{"formula": "GaAl4As5", "sg": "P2_1", "xc": "HSE06", "formation energy from the elements [eV atom⁻¹]": -0.57}
{"formula": "La3Li2Sn2", "sg": "Immm", "case": "-1.2% (001) biaxial strain", "xc": "r²SCAN", "density of states N(E) averaged over approximately EF ± 0.2 eV [states/eV per atom]": 0.915, "total energy per atom referenced to zero strain [meV per atom]": 2.282, "average in-plane stress (tensile positive) [GPa]": -0.915}
{"formula": "PbO", "sg": "Pmn21", "case": "at 300 K", "xc": "r2SCAN+rVV10", "lattice thermal conductivity κL in the a direction [W m-1 K-1]": 6.6, "b-axis lattice thermal conductivity [W m-1 K-1]": 1.3, "lattice thermal conductivity κl in the c direction [W m-1 K-1]": 4.5, "expt.": "PbO (phase not stated): thermal conductivity = 2.9 W/(m K) (polycrystal, 311 K), thermal conductivity = 2.77 W/(m K) (ceramic, 311 K, bulk density 7.98 g/cm3, not fully dense)"}
{"formula": "germanium(111) on calcium fluoride (111)", "xc": "r2SCAN+rVV10 with HSE06 band edges", "valence-band offset (film minus the substrate) [eV]": 4.88, "conduction-band offset (film minus the substrate) [eV]": -3.94}
{"formula": "Y6ZnTe3S2", "sg": "C2/m", "case": "substitutional P impurity at the Te site (site 1 of 2), 1-in-9 replacement", "xc": "PET-OMat-S (machine-learned potential)", "substitution energy E_sub [eV]": -0.31}
{"formula": "Ag3TeSe2", "sg": "P2_1/m", "xc": "r2SCAN+rVV10", "elastic constant C46 [GPa]": 0.5}
{"formula": "HfMnRuPt", "sg": "F-43m", "xc": "r²SCAN", "size of the spin moment per manganese atom with spin-orbit interaction included [μB]": 4.09, "size of the spin moment per ruthenium atom with spin-orbit interaction included [μB]": 0.57, "size of the spin moment per platinum atom with spin-orbit interaction included [μB]": 0.24, "total spin moment M_spin with spin–orbit coupling (SOC) [μB per formula unit]": 4.92}
{"formula": "Y2PdAg", "sg": "P2_1/m", "xc": "r²SCAN", "width of the hyperbolic region [eV]": 0.00, "average interband contribution to Im(ε) in the 800–2500 nm range": 37}
{"formula": "CuGaSnSe4", "sg": "I-4", "xc": "HSE06", "calculated minimum vertical gap between the valence and conduction bands [eV]": 1.56, "calculated fundamental gap including spin–orbit effects [eV]": 1.47, "mass density [g cm⁻³]": 5.30, "energy relative to competing phases [meV per atom]": 6, "expt.": "CuGaSnSe4 (tetragonal): band gap = 1.42 eV, density = 5.42 g/cm³ (calculated from X-ray cell)"}
{"formula": "Ag2CdSiSe3S", "sg": "Cm", "case": "substitutional F impurity at the Se site, 2a site at x = 0.67, y = 0, z = 0.24, growth conditions giving the lowest defect formation energy", "xc": "r2SCAN+rVV10 with HSE06 band edges", "remark": "further charges may be stable", "formation energy (charge +1, Fermi level at VBM) [eV]": 0.55, "formation energy (charge -1, Fermi level at VBM) [eV]": 3.47}
{"formula": "infinite-layer SrCuO2", "xc": "r²SCAN", "lattice constant a [Å]": 3.906, "c-axis lattice parameter [Å]": 3.449, "mass density [g cm⁻³]": 5.780, "mean NN distance [Å]": 2.116, "minimum distance from Sr to its nearest neighbors [Å]": 2.605, "longest Sr–X distance (X = first-shell neighbor) [Å]": 2.605, "expt.": "a = 3.926, c = 3.432 Å (powder); SrCuO2 (Cmcm): density = 5.32 g/cm³ (single crystal, X-ray density)"}
{"formula": "reidite (ZrSiO4)", "sg": "I41/a", "xc": "HSE06", "calculated VBM–CBM gap [eV]": 5.98, "expt.": "ZrSiO4 (amorphous): band gap = 6.0 eV"}
{"formula": "Ta2CoAl3", "sg": "R-3m", "xc": "r²SCAN", "lattice constant a [Å]": 5.061, "c-axis lattice parameter [Å]": 11.79, "mass density [g cm⁻³]": 9.561, "mean NN distance [Å]": 2.592, "minimum distance from Co to its nearest neighbors [Å]": 2.448, "longest Co–X distance (X = first-shell neighbor) [Å]": 2.448}
{"formula": "ScZnCrO4", "sg": "Imma", "case": "neutral antisite Sc on the Zn sublattice, 28-atom simulation cell", "xc": "vdW-DF-C09", "calculated maximum bandgap in the neighbourhood of the Fermi energy [eV]": 1.377, "calculated energy gap between occupied and unoccupied states [eV]": 0.000}
{"formula": "TiW2Mo4Al", "sg": "R-3m", "case": "neutral Ti monovacancy, supercell size: 32 atoms, reference: pure elements", "xc": "PBEsol", "E_f [eV]": 4.13}
{"formula": "BaHgGa2Al", "sg": "I-4m2", "case": "same cell size and shape as BaZnGa2Al", "xc": "MS2", "density of states N(E) averaged over approximately EF ± 0.2 eV [states/eV per atom]": 0.262}